Calculated properties

USnTe (P4/nmm); r2SCAN+rVV10; electric field gradient (EFG) Vzz at tin nuclei: -30.4 ×10²¹ V/m²; asymmetry parameter of the electric field gradient at Sn: 0.00; electric field gradient (EFG) Vzz at tellurium nuclei: 0.51 ×10²¹ V/m²; asymmetry parameter of the electric field gradient at Te: 0.00
BaZn(SeO4)2 (R-3, no. 148); DFT-r2SCAN; electron polaron coupling constant α: 2.95; polaron binding energy E_pol (electron): 121 meV; electron-polaron mass m_pol: 0.92 m_e; effective LO phonon energy ħω_LO: 39 meV
CaSiS3 (C2/c, no. 15); DFT-HSE06; computed minimum direct band gap: 3.66 eV
Sc2Te (C2/m, no. 12); DFT-HSE06; computed E_gap: 0.0 eV
Ir2ZrIn (I4/mmm, no. 139); DFT-r2SCAN; unscreened Drude plasma frequency ħω_p: 5.23 eV; lowest unscreened intraband plasma energy over electric-field directions: 2.26 eV; lowest plasmon frequency: 14.41 eV; solar absorptance of an opaque sample: 43 %; daylight transmission at 10 nm thickness: 17 %; hyperbolic bandwidth: 1.34 eV
BaCaSi (P4/nmm); DFT-r2SCAN (remark: may be too low, without LO-TO splitting); frequency of the highest phonon mode: 266 1/cm
Ca7Mg2N6 (C2/m); DFT-r2SCAN; RMS atomic displacement (Ca, a axis, 298 K): 0.104 Å; b-axis RMS displacement of Ca at 298 K: 0.096 Å; rms thermal displacement of Ca atoms parallel to c at 298 K: 0.102 Å; RMS atomic displacement (Mg, a axis, 298 K): 0.081 Å; b-axis RMS displacement of Mg at 298 K: 0.083 Å; rms thermal displacement of Mg atoms parallel to c at 298 K: 0.089 Å
CrS2 (Pa-3, no. 205); SevenNet-l3i5 (machine-learned potential); lowest zone-center optical phonon frequency (negative if imaginary): 133.5 1/cm
Na4PoSe (P4/mmm, no. 123); r2SCAN+rVV10; electric field gradient (EFG) Vzz at selenium nuclei: -3.19 ×10²¹ V/m²; asymmetry parameter of the electric field gradient at Se: 0.00
LuBrI2 (P21/m), +1.5% biaxial strain in the (010) plane, other dimensions held; r2SCAN0; computed smallest valence-to-conduction band gap at the same k-point: 4.511 eV
Cs3TlFe2Cl8 (C2, no. 5); r2SCAN+U+rVV10; E(VB) − E(VB−1) in the spin channel of the valence-band maximum: 0.73 eV
hexagonal TaSi2(10-10)/cubic CsPbF3(110) stack; r2SCAN+rVV10 (remark: this method failed a lab check: work of separation); W_sep: 1.28 J m⁻²
NdRuSi3 (I4mm, no. 107); DFT-r2SCAN (remark: metallic, and in good metals electrons carry most of the heat); Pugh ratio (K/G): 1.92; longitudinal sound velocity: 5.86 km s⁻¹; transverse acoustic velocity: 3.25 km s⁻¹; vm: 3.62 km s⁻¹; TD: 414 K; κph,min: 1.0 W m-1 K-1
BiRuTaO7 (P1, no. 1); r2SCAN+rVV10; maximum magnetic moment on an individual atom: 1.29 Bohr magnetons; spontaneous magnetization: 0.02 T; abs(P(EF)): 64 %; ferromagnetic stabilization energy relative to the lowest competing magnetic order: -127 meV per magnetic atom
Ti2MnNiIr2Ga2 (P-4m2, no. 115); DFT-r2SCAN; DOS(EF) (with SOC): 0.36 per eV per atom
Y3Ni2In3(11-21) surface (P-62m, no. 189), In-terminated, with Y beneath and, on the other side, terminated by 2 Ni, with 2 Y beneath; DFT-r2SCAN; surface energy γ̄ (mean of top and bottom surfaces): 1.11 J m⁻²; directionally averaged mean tensile surface stress f: 0.7 N/m
ZnTcF6 (R-3, no. 148); DFT-r2SCAN; convex hull distance ΔE_hull: 0.0 meV per atom; cohesive energy: 4.15 eV atom⁻¹; mass density: 4.48 g cm⁻³
orthorhombic CdP2(110)/HfO2(210) (Pca21) stack; r2SCAN+rVV10; W_sep: 1.11 J m⁻²; shortest film–substrate distance: 2.16 Å; interface dipole potential: 0.56 eV
CaPd2Sb (Pnma, no. 62), Sb-121 Mossbauer data; DFT-r2SCAN; antimony isomer shift referenced to InSb: 2.13 mm/s; Sb quadrupole interaction eQV_zz: -6.34 mm/s; electric field gradient (EFG) Vzz at antimony nuclei: 14.5 ×10²¹ V/m²; asymmetry parameter of the electric field gradient at Sb: 0.29
Ba3As2Sb (P-62m, no. 189); PET-OMat-S+D3(BJ) (machine-learned potential); bulk modulus B: 31 GPa
rhombohedral Bi (R-3m); DFT-HSE06; volume per atom: 36 Å³/atom; vs lab value: volume = 35.39 Å³/atom (diffraction)
VNICl3 (P-1, no. 2), T/K = 300; r2SCAN+U+rVV10; median group velocity of heat-carrying phonons along the direction of lowest thermal conductivity: 0.88 km s⁻¹; median relaxation time τ of the heat carriers in the most thermally resistive direction: 8.7 ps
RbTaS3 (Amm2, no. 38); MACE-MPA-0+D3(BJ) (machine-learned potential); volume per atom: 23 Å³/atom
hexagonal Zr5Al3C(10-10)/rhombohedral LaAlO3(01-12) stack; r2SCAN+rVV10; shortest film–substrate distance: 1.76 Å